Computed values

Q: What does DFT (r2SCAN) give for Y2Mo2O7 (No. 227)?
A: The cell volume per atom is 12.3 Å3/atom.
In the lab, it shows a volume of 12.17 Å³/atom (diffraction).

Task: estimate the DFT (r2SCAN) result for Cd4ZnS5 (R3m).
Answer: conduction-band effective mass 0.16 m0

Q: What does r2SCAN+D3(BJ) give for a 2D slab of InSb2Se (2L, θ = 180°, Sb atop Se)?
A: The near-Fermi-level density of states (DOS, window half-width ≈ 0.2 eV) is 0.402 states/eV per atom.

Q: What does rev-vdW-DF2 give for SiSb4S7 (No. 164)?
A: The cell volume per atom is 23.2 Å3/atom.

Task: estimate the DFT (r2SCAN) result for Ag2In5Al (No. 139).
Answer: formation energy from the elements 0.11 eV/atom

Q: What does r2SCAN+rVV10 give for C14H13NO4 (Pc)?
A: The pressure coefficient of the band gap dE_g/dP is -134 meV/GPa, the calculated derivative of the band gap with respect to ln V is 1.68 eV and the bulk modulus B is 12.5 GPa.

Task: estimate the hybrid DFT (HSE06) result for ZrTiTa4Mo6 (C2/m) (at 7.5 GPa).
Answer: cell volume per atom 16.1 Å3/atom

Task: estimate the MACE-MPA-0 (machine-learned potential) result for Al3Si2N3O4 (I-4m2).
Answer: formation energy from the elements -1.40 eV/atom

Task: estimate the DFT (r2SCAN) result for the 151Eu Mössbauer spectrum of Ba2EuAlO5 (P21).
Answer: δ(Eu) relative to EuF3 2.3 mm/s

Task: estimate the DFT (r2SCAN) result for MgLaCuAs2 (No. 156).
Answer: lattice parameter along the a axis 4.268 Å, cell length c 7.079 Å, crystal density 5.599 g cm⁻³, mean NN distance 2.654 Å and mean separation ⟨d⟩ between arsenic and its 4 closest neighbors 2.606 Å

Q: What does r2SCAN with HSE06 band edges give for a F monovacancy (V_F) in SrSc2F8 (No. 12) (4i site at (0.39, 0, 0.22))?
A: The number of unpaired electrons per defect of charge +1 is 0.00 and the number of unpaired electrons per defect of charge 0 is 1.

Task: estimate the DFT (r2SCAN) result for TaRh3Zn2 (No. 65).
Answer: N(EF) with SOC 0.29 per eV per atom and atomization energy per atom with SOC 5.01 eV/atom